DFT results

## tetragonal Fe₃GaRh₄ (#123)
r²SCAN results
magnetization M: 1.6 μB/atom

## L21 AlCo₂Ti
RPA@PBEsol results
remark: doubtful: it includes the strain energy of another functional's geometry
ΔHf: -0.6 eV/atom
lab value: formation enthalpy = -220 kJ/mol (powder, 298 K, high-temperature direct synthesis calorimetry)

## LiCo2IO6 (R3)
HSE results
calculated minimum direct energy gap: 2.392 eV

## triclinic CoO₃V (#2)
r2SCAN+U results
maximum spin moment within an atomic sphere: 2.53 Bohr magnetons

## tetragonal Ca₂CuPt₄Sb₃ (#115)
r²SCAN results
spectral width of the hyperbolic regime: 0.00 eV
⟨ε2^inter⟩ (800–2500 nm): 24

## W3Ru2Ni (P4/mmm)
r2SCAN+rVV10 results
ΔHf: 0.1 eV/atom

## orthorhombic Ag₂Al₃La₂ (#63)
r²SCAN results
calculated bandgap energy: 0.0 eV

## hexagonal AuSnY(0001) (#186), outermost layer Y, subsurface Au and, on the other side, outermost layer Sn, subsurface Au
r²SCAN results
avg. surface energy γs: 1.27 J m-2
average isotropic surface stress (positive = tensile): 0.2 N/m